platinum bismuth phosphide Pt4BiP6 (space group No. 15)
functional: DFT (r2SCAN)
volume: 17.2 Å^3/atom

Ag2FeSiS4 (space group Pc)
functional: DFT (r2SCAN)
volume: 20.8 Å^3/atom

intermetallic ZrBi (space group No. 63)
functional: r²SCAN+rVV10
volume: 25.0 Å^3/atom
measured: volume 24.80 Å³/atom (293 K, diffraction)

magnesium tantalum nitride Mg2TaN3 (space group No. 12)
functional: hybrid DFT (HSE06)
volume: 10.3 Å^3/atom